First-principles data

Measurements on unstrained V (Im-3m) find a volume of 13.86 Å³/atom (diffraction). When V (space group Im3̄m) (+2% biaxial strain in the (111) plane) is calculated with DFT (PBEsol), the V/N is 13.0 Å^3/atom.
When 3R-Ni₁₉Pr₅ is calculated with r2SCAN meta-GGA, the V/N is 14.4 Å^3/atom.
When Al₄Ni₂IrRu (space group R3̄m) is calculated with MACE-MPA-0 (machine-learned potential), the V/N is 12.9 Å^3/atom.
When BiY₆P₂S₃ (space group C2/m) is calculated with r2SCAN meta-GGA, the V/N is 23.5 Å^3/atom.
When AlGa₃PAs₃ (space group R3m) (-1.2% biaxial strain in the (11-20) plane) is calculated with r2SCAN meta-GGA, the V/N is 21.8 Å^3/atom.
We ran r2SCAN meta-GGA on Ta₂Sm₂O₇Cl₂ (space group C2/m) and found that its V/N is 14.4 Å^3/atom.
When Rb2NaEuBr6 (space group Fm-3m) is calculated with r2SCAN+rVV10, the V/N is 35.5 Å^3/atom.
When MoFeB2 (space group Pnma) is calculated with DFT (PBEsol), the V/N is 9.1 Å^3/atom.
When V3ZnO8 (Iba2) is measured, the volume is 12.44 Å³/atom (diffraction). We ran r2SCAN+U on V₃ZnO₈ (space group Cm) and found that its V/N is 11.4 Å^3/atom.
When Al₂In₄NSb₃As₂ (space group Pm) is calculated with r2SCAN meta-GGA, the V/N is 27.0 Å^3/atom.
When SnAmBa₂O₆ (space group Fm3̄m) is calculated with r2SCAN meta-GGA, the V/N is 15.5 Å^3/atom.
When Pt₂WSSe₅ (space group P3m1) is calculated with DFT-LDA, the V/N is 19.6 Å^3/atom.
When AuVTi₂ (space group Ama2) is calculated with r2SCAN meta-GGA, the V/N is 15.6 Å^3/atom.
When Pt₆Ni₂LaCaB₂ (space group Cmmm) is calculated with r2SCAN meta-GGA, the V/N is 15.5 Å^3/atom.
When Pt₃Zn₂O₈ (space group P4₃32) is calculated with HSE06 hybrid DFT, the V/N is 11.7 Å^3/atom.
We ran DFT (PBEsol) on Zr3NbAl2C2 (space group P3m1) (+2% biaxial strain in the (0001) plane) and found that its V/N is 16.6 Å^3/atom.
When V₂TaZrSe₆ (space group Pmc2₁) is calculated with r2SCAN+rVV10, the V/N is 20.8 Å^3/atom.
In experiments on InAgTe2 (I-42d), the volume is 33.02 Å³/atom (diffraction). When InAgTe₂ (space group R3m) is calculated with MS0, the V/N is 33.4 Å^3/atom.
When BaCoPuS3 (space group Cmcm) is calculated with r2SCAN meta-GGA, the V/N is 23.9 Å^3/atom.
Measurements on TiBa3S5 (I4/mcm) find a volume of 27.40 Å³/atom (diffraction). We ran r2SCAN meta-GGA on TiBa₃S₅ (space group I4/mcm) and found that its V/N is 27.9 Å^3/atom.
We ran r2SCAN meta-GGA on AlCuHf₄N₂ (space group P6̄m2) and found that its V/N is 15.3 Å^3/atom.
When MnCs₃Cl₅ (space group I4/mcm) is calculated with HISS, the V/N is 35.8 Å^3/atom.
When C₁₂H₂₀AuN₃Se (space group P1̄) is calculated with r2SCAN+rVV10, the V/N is 9.5 Å^3/atom.
We ran r2SCAN meta-GGA on Al₄Mn₅Ti (space group P4/mmm) and found that its V/N is 14.1 Å^3/atom.